crystal	space group	measured	theory	remark	result
yttrium(III) oxide	No. 178	Y2O3 (Ia-3): volume 14.90 Å³/atom (295 K, diffraction)	DFT-r2SCAN	-	volume 20.5 Å³/atom
BaSc4Al5	No. 123	-	DFT-r2SCAN	-	formation energy -0.36 eV/atom
amorphous Al0.62Si0.38O0.68N0.68	-	-	r²SCAN+rVV10	a learned potential made the glass	density 3.07 g/cm³
Ca5PtGa2	No. 140	-	DFT-r2SCAN	-	colour CIELAB (L*) 79; colour CIELAB (a*) -2; colour CIELAB (b*) 0.00; colour CIELAB (C*) 2
amorphous Mg38Al31Si31 oxide	-	-	r²SCAN+rVV10	a learned potential made the glass	electronic dielectric constant 2.59; static dielectric constant 7.63
cubic LaRu2(110) on a cubic ScAuSn(110) substrate	-	-	r²SCAN+rVV10	-	shortest distance across 2.62 Å; interface dipole -0.49 eV
CaCu2SiS4	No. 121	-	DFT-HSE06	-	calculated smallest direct gap 3.290 eV
RbAgI2O6	Pm	-	DFT-r2SCAN	-	lowest optical phonon at the zone centre (negative if imaginary) -51.15 cm⁻¹; mean electronic relative permittivity 3.589; long-wavelength refractive index (mean over directions) 1.895